compound & symmetry & measured & method & remark & result \\
\hline
YCuS2 & Pnma & - & r²SCAN & - & CBM effective mass 0.93 mₑ \\
Ba2Zn3 & Fdd2 & - & r²SCAN & - & net magnetization 0.00 μB per atom \\
Rh5CdZnIn37 & P1 & - & r²SCAN & - & heat of formation -0.16 eV per atom \\
KCuMnSe2 & I-4m2 & - & HSE06 & - & calculated band gap 2.56 eV \\
Cr2GaN MAX phase & - & ordered moment = 1.56 μB (for Cr, 6 K, neutron powder diffraction) & r²SCAN & - & highest magnetic moment on any atom 2.20 Bohr magnetons; magnetization 0.00 T; modulus of the electron spin polarization P(EF) 0.0 %; energy of the lowest non-ferromagnetic order relative to the ferromagnetic state -158 meV per magnetic atom \\
TaRu2Al & P4/mmm & - & SevenNet-0 (machine-learned potential) & without LO-TO splitting & top zone-centre optical mode 250 cm-1 \\
Th2SeS2 & C2/m & - & r²SCAN & - & planar-surface αs 66 %; light transmittance τv of a layer of thickness 200 nm under daylight illumination 6 % \\
Co6H & R-3m & - & r²SCAN & - & D_calc 8.84 g/cm^3; cohesive energy Ec 4.34 eV per atom; density of states at the Fermi level 0.753 per eV per atom \\